Computed values

Crystal & Space group & Functional & est. Ce(III) 5d-to-4f transition energy in emission [eV] \\
\hline
Y2O2(O2) & C2/m, no. 12 & an estimate of Ce³⁺'s light (PBEsol ΔSCF and a learned potential's force constants, scaled to measurement) & 2.59 \\
Cs2Ba2Ca3H8S2 & I4/mmm, no. 139 & an estimate of Ce³⁺'s light (PBEsol ΔSCF and a learned potential's force constants, scaled to measurement) & 1.43 \\